Simulation summary

Q: What does GGA-PBEsol give for Al$_2$PAs (R$\bar{3}$m, rhombohedral)?
A: The lowest Γ-point phonon frequency excluding acoustic modes (imaginary reported as negative) is 138.3 1/cm.

Task: estimate the PBEsol+DMFT at 600 K with J = 0.2 eV, paramagnetic result for Na$_3$CrO$_4$ (I$\bar{4}$2m, tetragonal) (j: 0.2, double counting: following, kelvin: 600).
Answer: calculated paramagnetic-phase band gap from dynamical mean-field theory 0.0 eV, largest persistent on-site moment along one axis in the paramagnetic DMFT solution 0.8 μ_B and largest instantaneous local magnetic moment along one axis from DMFT 1.62 μ_B

Task: estimate the GGA-PBEsol result for ZnAl2Se4 (I-4).
Answer: electron effective mass m* 0.18 m0

Q: What does GFN1-xTB (tight binding) give for cubic BAs (F-43m) (at 6 GPa)?
A: The electron effective mass m* is 0.34 m0.

Task: estimate the r²SCAN result for CrNiRh (P2/m, monoclinic).
Answer: formation energy per atom -0.03 eV/atom

Task: estimate the rev-vdW-DF2 result for antifluorite lithium sulphide (Fm$\bar{3}$m, cubic).
Answer: lowest Γ-point phonon frequency excluding acoustic modes (imaginary reported as negative) 331.0 1/cm

Task: estimate the GGA-PBE result for rocksalt rubidium hydride.
Answer: shear modulus (VRH average) 8.54 GPa, E$_{Hill}$ 20.49 GPa, C11 24.09 GPa, C12 5.02 GPa, C44 7.94 GPa and Γ-point frequency of the computational cell's topmost phonon branch 563.1 1/cm

Q: What does MACE-MPA-0 (machine-learned potential) give for rutile-type iridium dioxide (+1.2% isotropic strain within the (001) plane)?
A: The cell volume per atom is 11.3 Å³/atom.
As measured, unstrained IrO2 (P42/mnm) has a volume of 10.68 Å³/atom (diffraction).

Task: estimate the r2SCAN+rVV10 result for KAuTe (Cmcm, orthorhombic).
Answer: calculated VBM–CBM gap 1.18 eV

Task: estimate the MACE-MPA-0 (machine-learned potential) result for ScLuAl$_2$O$_6$ (R3, rhombohedral).
Answer: C44 95.54 GPa, Hill-averaged Poisson ratio 0.294, polycrystalline P-wave velocity 7.303 km/s, transverse sound velocity v$_t$ of the polycrystalline aggregate 3.942 km/s and Debye temperature Θ$_D$ from the average sound velocity 595.8 K

Q: What does r²SCAN give for HgZrO$_3$ (R$\bar{3}$c, rhombohedral)?
A: The formation energy per atom is -2.31 eV/atom.

Q: What does r²SCAN give for HgIr$_2$S$_4$ (Fd$\bar{3}$m, cubic)?
A: The calculated VBM–CBM gap is 1.09 eV.

Q: What does r²SCAN give for ZrNbSb (I4/mmm)?
A: The calculated density is 7.99 g/cm3, the energy relative to competing phases is -28 meV per atom, the atomization energy per atom is 5.52 eV/atom and the DOS at E$_F$ is 0.58 per eV per atom.

Q: What does PET-MAD-S 1.6 (machine-learned potential) give for beryllium telluride (F$\bar{4}$3m, cubic) (+3.6% isotropic strain within the (110) plane)?
A: The elastic strain energy is 22.09 meV per atom and the direction-averaged in-plane stress σ$_{ip}$ (positive for tension) is 4.123 GPa.

Q: What does r²SCAN give for LuAP (R3c, rhombohedral)?
A: The formation energy per atom is -3.56 eV/atom.

Task: estimate the r²SCAN result for VFeB2 (Amm2).
Answer: calculated density 6.22 g/cm3, energy relative to competing phases 66 meV per atom, atomization energy per atom 5.98 eV/atom and DOS at E$_F$ 0.46 per eV per atom

Q: What does r²SCAN give for HfNbN$_2$ (P$\bar{6}$m2, hexagonal) (in the unit cell of HfWN$_2$) (remark: doubtful)?
A: The phonon-induced electrical resistivity parallel to the basal plane at 300 K is 29.53 uOhm cm and the electron mean free path at 300 K is 4.189 nm.

Task: estimate the GGA-PBE result for Ba$_2$As (P$\bar{3}$m1, trigonal).
Answer: calculated density 3.63 g/cm3, energy relative to competing phases 28 meV per atom, atomization energy per atom 3.15 eV/atom and DOS at E$_F$ 0.58 per eV per atom

Task: estimate the GGA-PBEsol result for zirconium titanate (I$\bar{4}$m2, tetragonal).
Answer: calculated density 4.400 g/cm3, average nearest-neighbor distance ⟨d$_{NN}$⟩ 1.980 Å, mean nearest-neighbour (NN) distance of titanium for a coordination number of 6 1.974 Å and mean nearest-neighbour (NN) distance of zirconium for a coordination number of 6 2.074 Å
In experiments on ZrTiO4 (orthorhombic, Pbcn), the density is 5.15 g/cm³ (theoretical density from unit cell).

Task: estimate the r²SCAN result for Mg$_2$PtO$_4$ (Imma, orthorhombic).
Answer: calculated density 6.60 g/cm3, energy relative to competing phases 11 meV per atom and atomization energy per atom 4.92 eV/atom

Q: What does DD-r2SCANH with spin-orbit coupling give for CsAuO$_2$ (Cmcm, orthorhombic)?
A: The calculated VBM–CBM gap is 4.74 eV.

Task: estimate the GGA-PBE result for KLaSn2O6 (P4/mmm) (+2% biaxial strain in the (110) plane) (remark: doubtful).
Answer: calculated min. direct gap 1.439 eV

Q: What does HSE06, of the electrons alone, at long wavelengths give for CsTa(BO3)2 (R-3m)?
A: The birefringence is 0.195 and the refractive index is 1.726.

Q: What does r²SCAN give for Re3Rh (P63/mmc)?
A: The bulk modulus B is 355 GPa.